First-principles data

| formula | space group | system | measured | method | remark | result |
|---|---|---|---|---|---|---|
| Cs2 H6 Si1 | P-3m1 | neutral V<sub>Si</sub>, 54-atom cell | - | r2SCAN+SOC | - | theoretical maximum gap around the Fermi energy 2.314 eV; theoretical energy of the lowest unoccupied state relative to the highest occupied state 2.314 eV |
| CaRh2P2 | P3221 | - | - | r²SCAN | - | Rh–P nearest-neighbor distance 2.24 Å; Ca–P nearest-neighbor distance 2.98 Å |
| silver nickel ruthenium oxide (AgNi<sub>2</sub>RuO<sub>6</sub>) | R3 | - | - | r2SCAN+U | - | average volume per atom 10.7 Å³ per atom |
| WMo8 | I4/mmm | - | - | r²SCAN | - | elastic constant C<sub>11</sub> 502 GPa; elastic constant C<sub>12</sub> 167 GPa; elastic constant C<sub>13</sub> 167 GPa; elastic constant C<sub>33</sub> 501 GPa; elastic constant C<sub>44</sub> 110 GPa; elastic constant C<sub>66</sub> 111 GPa |
| Sr2SnN2 | Cmce | at 600 K | - | r²SCAN | - | size of cubic forces relative to harmonic forces in per cent for classical thermal motion 27; four-phonon percentage of the total scattering rate of heat-carrying phonons 13; 100 × κ<sub>C</sub>/(κ<sub>P</sub> + κ<sub>C</sub>) 15 |
| gallium aluminum telluride (Ga<sub>2</sub>AlTe<sub>3</sub>) | C2/m | +2.4% uniaxial strain along [010], other dimensions held | - | PET-OMat-S+D3(BJ) (machine-learned potential) | without LO-TO splitting | ω<sub>max</sub>(Γ) 364 cm-1 |
| sodium ditellurite | C2/c | (0 0 1) facet, top layer O, then Te, Na, 2 O, O, Te, Na, 2 O, Na, Te, O, 2 O, Na, Te, O and TeO, from the bulk band edges | - | HSE06 | - | E<sub>vac</sub> − E<sub>CBM</sub> 1.84 eV |
| ordered Hf<sub>0.5</sub>Zr<sub>1.5</sub>Se<sub>3</sub> | C2/m | - | - | r²SCAN | - | product of resistivity and electron mean free path along the least favourable axis 29.7 ×10⁻¹⁶ Ω m² |
| α-strontium metatantalate | - | As<sub>O</sub> (site 2 of 4), 1 in 24 | undoped SrTa2O6 (Pnma): band gap 4.4 eV (powder, diffuse-reflection absorption spectroscopy) | DD-r2SCANH | doubtful | theoretical maximum gap around the Fermi energy 2.510 eV |
| lanthanum tungsten nitride (La<sub>3</sub>W<sub>2</sub>N<sub>6</sub>) | I4/mmm | (1 0 1) facet, 11.7 Å film | - | rev-vdW-DF2 | - | DOS within ~0.2 eV of E<sub>F</sub> 0.242 states/eV per atom |
| Ag<sub>2</sub>IF·H<sub>2</sub>O | P2<sub>1</sub> | hole transport | - | r2SCAN + spin-orbit coupling | - | absolute Seebeck coefficient S(T = 900 K) at doping level N = 1e+18 cm⁻³ 692 μV/K; absolute Seebeck coefficient S(T = 900 K) at doping level N = 1e+19 cm⁻³ 494 μV/K; absolute Seebeck coefficient S(T = 900 K) at doping level N = 1e+20 cm⁻³ 299 μV/K; absolute Seebeck coefficient S(T = 900 K) at doping level N = 1e+21 cm⁻³ 126 μV/K |
| calcium bismuth oxide (CaBi<sub>2</sub>O<sub>6</sub>) | P-31m | -1% biaxial strain in the (10-10) plane | - | TM | - | effective mass of electrons 0.34 mₑ |